Computed values

| Formula | Symmetry | experiment | Method | Remark | Result |
|---|---|---|---|---|---|
| orthorhombic TaPdPt2 | Pmmn | - | r²SCAN | - | distance to the convex hull 0.0 meV per atom; cohesive energy 6.58 eV per atom; N(EF) 0.41 per eV per atom; Sommerfeld parameter γ from the bare DOS at EF 3.84 mJ/(mol K²); density ρ 18.22 g/cm^3; ΔHf (incl. SOC) -0.715 eV per atom |
| alpha-PbO2-type SnO2 | Pbcn | bulk modulus 208 GPa (powder, X-ray diffraction in a diamond anvil cell); SnO2 (P42/mnm): linear thermal expansion coefficient 3.4 10⁻⁶/K (300 K, average over axes), Grüneisen parameter 0.88, heat capacity 52.59 J/(mol K) (298.15 K, evaluated compilation) | first-order quasi-harmonic phonons in HSE06 (with r²SCAN's k-mesh correction) | - | HSE06 bulk modulus (Reuss average) at 300 K 198.6 GPa; HSE06 average coefficient of linear thermal expansion between 300 and 1000 K 5.2 ppm/°C; average linear thermal expansion coefficient at 300 K (HSE06) 3.9 ppm/°C; HSE06 Grüneisen parameter γ at 300 K 0.90; HSE06 isobaric heat capacity at 300 K 55.2 J/(mol K); (∂P/∂T)_V at 300 K (HSE06) 2.31 MPa/K |
| AgGa2Al | R3m | - | r²SCAN | - | distance to the convex hull 92 meV per atom; cohesive energy 2.96 eV per atom; N(EF) 0.35 per eV per atom; Sommerfeld parameter γ from the bare DOS at EF 3.32 mJ/(mol K²); density ρ 6.73 g/cm^3 |
| a-Hf0.5Ba0.24Si0.18La0.08O0.824N0.597 | - | - | r²SCAN+rVV10 | a learned potential made the glass | phonon entropy at 300 K 2.69 k_B per atom; E_ZPE 68.0 meV per atom |
| orthorhombic ZrTi2O | Cmmm | - | r²SCAN | - | distance to the convex hull 0.0 meV per atom; cohesive energy 6.03 eV per atom; N(EF) 0.57 per eV per atom; Sommerfeld parameter γ from the bare DOS at EF 5.40 mJ/(mol K²); density ρ 5.69 g/cm^3 |
| SnSi5C6 | P3m1 | - | PBEsol | - | lowest optical phonon frequency at Γ (imaginary shown as negative) 93.21 cm^-1; αV/3 (300 K) 2.321 ppm/°C; Gruneisen gamma at 300 K 0.642; isobaric heat capacity Cp at T = 300 K 177.2 J/(mol K); absolute entropy at 298.15 K 140.6 J/(mol K) |
| tetragonal AgZn2InTe4 | I-42m | - | r²SCAN, harmonic | - | entropy of lattice vibrations at 298 K at the r2SCAN level 354.4 J/(mol K); highest Γ-point phonon frequency without LO-TO splitting (r2SCAN) 176 cm^-1; frequency of the most unstable phonon mode from r2SCAN (negative, or 0 if all modes are stable) 0 cm^-1; lowest Γ-point optical phonon frequency (r2SCAN, negative if imaginary) 42 cm^-1; mean vibrational frequency from the r²SCAN functional 112 cm^-1; zero-point energy (r2SCAN) 20.9 meV per atom |
| hexagonal YGa2 | P6/mmm | - | r²SCAN, harmonic | - | upper bound over lower bound of the lowest forbidden phonon frequency range (DFT-r2SCAN, 1 if there is none) 1; zero-point energy (r2SCAN) 27.5 meV per atom; entropy of lattice vibrations at 298 K at the r2SCAN level 110.4 J/(mol K) |
| orthorhombic Na2Ag2Br5 | Ima2 | - | r²SCAN+rVV10 | - | distance to the convex hull 65 meV per atom; cohesive energy 2.72 eV per atom; N(EF) 0.36 per eV per atom; Sommerfeld parameter γ from the bare DOS at EF 7.56 mJ/(mol K²); density ρ 4.35 g/cm^3 |
| tetragonal TiPd6Pt | P4/mmm | - | r²SCAN | - | distance to the convex hull 63 meV per atom; cohesive energy 4.73 eV per atom; N(EF) 0.95 per eV per atom; Sommerfeld parameter γ from the bare DOS at EF 17.92 mJ/(mol K²); density ρ 12.28 g/cm^3; ΔHf (incl. SOC) -0.360 eV per atom |
| tetragonal Nb4GaB | P4/mcc | - | r²SCAN | - | distance to the convex hull 22 meV per atom; cohesive energy 6.26 eV per atom; N(EF) 0.63 per eV per atom; Sommerfeld parameter γ from the bare DOS at EF 8.94 mJ/(mol K²); density ρ 8.13 g/cm^3 |
| hexagonal Nb6CN5 | P-6m2 | - | PBEsol+DMFT | - | electronic specific heat coefficient 8.68 mJ/(mol K²) |
| tetragonal AgHg2GaTe4 | I-42m | - | r²SCAN+rVV10, harmonic, at constant volume | - | Cv (r2SCAN, harmonic, T = 298 K) 194.4 J/(mol K) |
| orthorhombic Ba2AgZrSe5 | Cmc21 | - | r²SCAN+rVV10 | - | distance to the convex hull 78 meV per atom; cohesive energy 4.59 eV per atom; N(EF) 0.38 per eV per atom; Sommerfeld parameter γ from the bare DOS at EF 8.10 mJ/(mol K²); density ρ 5.76 g/cm^3 |
| rhombohedral BaMgIn2 | R-3m | - | r²SCAN | - | distance to the convex hull 82 meV per atom; cohesive energy 2.56 eV per atom; N(EF) 0.51 per eV per atom; Sommerfeld parameter γ from the bare DOS at EF 4.76 mJ/(mol K²); density ρ 4.94 g/cm^3 |
| Ca3PdAl3Si2 | P-62m | - | r²SCAN | - | distance to the convex hull 12 meV per atom; cohesive energy 4.00 eV per atom; N(EF) 0.35 per eV per atom; Sommerfeld parameter γ from the bare DOS at EF 7.47 mJ/(mol K²); density ρ 3.35 g/cm^3 |